## lanthanum monosilicide (LaSi) (Cmcm)
r²SCAN results
convex hull distance ΔE$_{hull}$: 0.0 meV atom⁻¹
crystal binding energy relative to isolated atoms: 5.11 eV per atom
Fermi-level density of states: 0.46 per eV per atom
γ$_{band}$: 2.18 mJ/(mol K²)
theoretical density: 5.35 g/cm3
observed: LaSi (Pnma): Sommerfeld coefficient = 5.34 mJ/(mol K²) (from the low-temperature heat capacity, on a polycrystal), density = 5.43 g/cm³ (X-ray)